Compound	Symmetry	System	Method	Remark	Calculated band gap [eV]	experiment
RbFeU2S4	Cmcm	-	r2SCAN	-	0.00	-
cubic GaS₈V₄	-	-	rVV10	-	0.00	band gap 0.2 eV (single crystal, 300 K, extrapolation of the optical conductivity edge)
calcium tin oxide	P2₁/c	-	r2SCAN	-	3.27	CaSnO3 (Pnma): optical gap 4.44 eV (at an unstated temperature)
KPaS₄Y	Imma	-	HSE06	-	1.87	-
CaRb₂SnTe₄	I-42m	-	M11	-	5.93	-
Ga₃InSb₄	P-43m	-	HSE06	-	0.53	Ga0.75In0.25Sb (alloy, F-43m): band gap 0.5 eV (polycrystal, 300 K, electrical and optical)
BaIn4Te7	Pc	-	HSE06	-	1.82	-
cadmium diarsenide	I4₁22	-1.5% biaxial strain in the (110) plane	optPBE-vdW	doubtful: the gap is so narrow that the bands may be crossed or inverted	0.10	unstrained CdAs2 (I4122): band gap 1.0 eV (298 K)